DFT results

As measured, Fe4Nb2O9 (antiferromagnetic, magnetic space group C2/c', P-3c1) has an ordered moment of 3.52 μB (single crystal, for Fe, 5 K, single-crystal neutron diffraction). At the HSE06 level, Fe4Nb2O9 in #9 shows a largest sphere-integrated Fe moment magnitude of 3.43 μB.
At the HSE06 level, Ag3GeF9 in #15 shows a largest sphere-integrated Ag moment magnitude of 0.50 μB and a largest sphere-integrated F moment magnitude of 0.15 μB.
According to HSE06, LiYb(CN2)2 in #60 has a largest sphere-integrated Yb moment magnitude of 0.98 μB.
At the HSE06 level, BaAgMgF6 in #12 shows a largest sphere-integrated Ag moment magnitude of 0.62 μB.